Simulation summary

tetragonal RuSrSb2 (P4/nmm, No. 129); r²SCAN+rVV10; absolute value of the nuclear quadrupole coupling constant of ruthenium 30.6 MHz; highest NQR transition frequency for Ru 9.18 MHz
wurtzite CdS (P63mc); r²SCAN+rVV10; rms vibrational amplitude of cadmium along a single axis at T = 298 K 0.137 angstrom; rms vibrational amplitude of sulfur along a single axis at T = 298 K 0.122 angstrom
LaZrSe3 (C2/m); r²SCAN+rVV10; ⟨q_Bader⟩(La) 1.74 e; ⟨q_Bader⟩(Zr) 1.83 e; ⟨q_Bader⟩(Se) -1.19 e
film of fcc Cu(111) on monoclinic Ga4GeO8(20-1); r²SCAN+rVV10; shortest nearest-neighbor distance across the interface 2.02 angstrom; interface dipole (ID) -0.60 eV
trigonal MoScAcO6 (P312, No. 149); DFT (r2SCAN); E_hull 48 meV atom⁻¹; cohesive energy Ec 6.48 eV atom⁻¹; mass density 5.93 g/cm^3; energy of formation including the spin-orbit interaction -3.115 eV atom⁻¹
orthorhombic MgSrGe (Pnma, No. 62), (100)-oriented surface, 11.6 Å film; hybrid DFT (HSE06) (remark: doubtful: it includes the strain energy of another functional's geometry); γ_surf 1.11 J m-2
monoclinic Ti3PbO7 (P2_1/m, No. 11), vanadium-for-titanium substitution (site 3 of 3), 1 in 12; DFT-PBEsol; energy of substitution 2.32 eV
MgCrV(PO4)2F2 (P-1), at 600 K; r²SCAN+U; κL 3.9 W/(m K); isotopically pure κph 4.0 W/(m K); lattice thermal conductivity at a grain size of 100 nm 3.5 W/(m K); phononic thermal diffusivity 1.3 mm²/s; volumetric heat capacity at constant volume 3.12 MJ/(m³ K); specific-heat-weighted anharmonic phonon linewidth in percent of frequency 3.5
a-Hf–O (33.3 at.% Hf and 66.7 at.% O), point defect Mn_Hf; hybrid DFT (HSE06) (remark: this method failed its lab check; a learned potential made the glass); site-to-site standard deviation of the ε(0/-1) transition level relative to the valence band maximum 0.19 eV; site-to-site standard deviation of the ε(-1/-2) transition level relative to the valence band maximum 0.43 eV
monoclinic ordered Cd0.375Zn0.625Br2 (P2/m, No. 10); r²SCAN+rVV10; shear modulus 11 GPa; elastic modulus (E) 29 GPa
W(110) on top of CaTiO3(100); r²SCAN+rVV10 with HSE06 band edges; n-type SBH 0.134 eV
orthorhombic Ni3Ta2S8 (Pbam, No. 55), at 300 K; DFT (r2SCAN); a-axis lattice thermal conductivity of a single 100 nm grain 2.5 W/(m K); lattice thermal conductivity along the b axis within a single 100 nm grain 1.8 W/(m K); c-axis lattice thermal conductivity of a single 100 nm grain 21 W/(m K)
monoclinic rhodium pentafluoride (C2/c, No. 15); r²SCAN+rVV10; atomic volume 12.4 Å³ per atom; vs measured: RhF5 (P21/c): volume = 13.83 Å³/atom (diffraction)
AgS2O7 (P-1); r²SCAN and HSE06; εs 7.3
monoclinic chromium vanadate (C2/m, No. 12); r²SCAN+U; E_hull 31 meV atom⁻¹; mass density 4.08 g/cm^3
tetragonal Au5TiSc4 (P4/mmm, No. 123); DFT (r2SCAN); ⟨q_Bader⟩(Sc) 1.66 e; ⟨q_Bader⟩(Ti) 1.36 e; ⟨q_Bader⟩(Au) -1.60 e
tetragonal K4OBr2 (I4/mmm, No. 139); r²SCAN+rVV10; atomic volume 30.4 Å³ per atom; vs measured: volume = 31.25 Å³/atom (diffraction)
MoWSeTe3, 2D sheet; hybrid DFT (HSE06) (remark: doubtful); electron affinity (EA) 3.85 eV
In0.625Ga0.375Se (R3m, No. 160), random substitutional alloy; r²SCAN+rVV10; mean separation between nearest-neighbor indium atoms 2.77 angstrom; mean separation between nearest-neighbor indium and gallium atoms 2.62 angstrom; mean separation between nearest-neighbor indium and selenium atoms 2.64 angstrom; mean separation between nearest-neighbor gallium atoms 2.47 angstrom; mean separation between nearest-neighbor gallium and selenium atoms 2.47 angstrom
rhombohedral CrCu3Li4O8 (R-3m, No. 166); DFT (r2SCAN); E_hull 53 meV atom⁻¹; cohesive energy Ec 4.33 eV atom⁻¹; mass density 4.82 g/cm^3
monoclinic C4S6 (P2_1/c, No. 14), -1% biaxial strain in the (010) plane; HSE06+D3; longest S bond length in the first coordination shell 1.723 angstrom; out-of-plane strain normal to (010) 1.117 %
triclinic Al4Ba3O9 (P-1, No. 2), point defect Al_i; r²SCAN with HSE06 band edges (remark: further charges may be stable); transition level ε(2+/3+) measured from the VBM 2.19 eV; transition level ε(2+/3+) measured down from the CBM 3.22 eV; transition level ε(+/2+) measured from the VBM 3.18 eV; transition level ε(+/2+) measured down from the CBM 2.24 eV
tetragonal K2NiWO10P2 (P4_12_12, No. 92); hybrid DFT (HSE06); highest Ni on-site moment magnitude within atom-centered spheres 1.74 μ_B
orthorhombic dicalcium stannide, n-type carriers; r²SCAN + spin-orbit coupling (remark: The undoped crystal's own electrons and holes change the coefficient by 10 μV/K or more up to 10¹⁹ per cm³ at 600 K and up to 10²⁰ at 900 K, and the second set's often at heavier doping and lower temperature too. Those values hang on the gap, and on giving electrons and holes the same relaxation time. r2SCAN usually makes a gap too narrow. HSE06 gives these bands a gap of 0.37 eV); 300 K Seebeck coefficient when doped to 1e+18 carriers per cubic centimeter -406 μV/K; 300 K Seebeck coefficient when doped to 1e+19 carriers per cubic centimeter -229 μV/K; 300 K Seebeck coefficient when doped to 1e+20 carriers per cubic centimeter -120 μV/K; 300 K Seebeck coefficient when doped to 1e+21 carriers per cubic centimeter -36 μV/K
monoclinic MnSi2O5 (C2/c, No. 15); r²SCAN+U; ⟨q_Bader⟩(Mn) 1.58 e; ⟨q_Bader⟩(Si) 3.34 e; ⟨q_Bader⟩(O) -1.65 e
tetragonal AgLa2 (I4/mmm, No. 139); DFT (r2SCAN); saturation magnetic polarisation Js 0.17 T; spin polarization at the Fermi level -22 %
CuAu-type In0.5Ga0.5As, V_As–Zn_Ga center, an ordered alloy; DFT (r2SCAN); binding energy of the complex for (Zn_Ga-V_As) (q = 0) formed from Zn_Ga (q = -1) + V_As (q = +1) (isolated defects minus complex) 0.63 eV
monoclinic Cu2KH3S2O10 (C2/m, No. 12); DFT (r2SCAN); stiffness coefficient c11 141 GPa; stiffness coefficient c12 38.9 GPa; stiffness coefficient c13 36.6 GPa; stiffness coefficient c22 85.5 GPa; stiffness coefficient c23 36.2 GPa; stiffness coefficient c33 71.2 GPa
T′-samarium cuprate (I4/mmm, No. 139); r²SCAN+U; 5d-projected electron count per Sm site in the occupied bands 1.3; band center ε_5d − E_VBM of occupied Sm states -2.43 eV; 3d-projected electron count per Cu site in the occupied bands 9.2; band center ε_3d − E_VBM of occupied Cu states -3.88 eV; 2p-projected electron count per O site in the occupied bands 4.9; band center ε_2p − E_VBM of occupied O states -1.93 eV
GdCd3 (P63/mmc); DFT (r2SCAN); Gd-5d N(EF) per eV per Gd atom 1.05; Gd-4f N(EF) per eV per Gd atom 0.029; Cd-4d N(EF) per eV per Cd atom 0.010
Bi2ZnF8 (C2/m); DFT (r2SCAN); stiffness coefficient c46 12.1 GPa
rhombohedral GaCdPS (R3m, No. 160), point defect Mg_Ga, in the growth that favours it most; r²SCAN with HSE06 band edges; formation energy in the 0 charge state with the Fermi level at the valence band maximum 1.98 eV; formation energy in the -1 charge state with the Fermi level at the valence band maximum 2.04 eV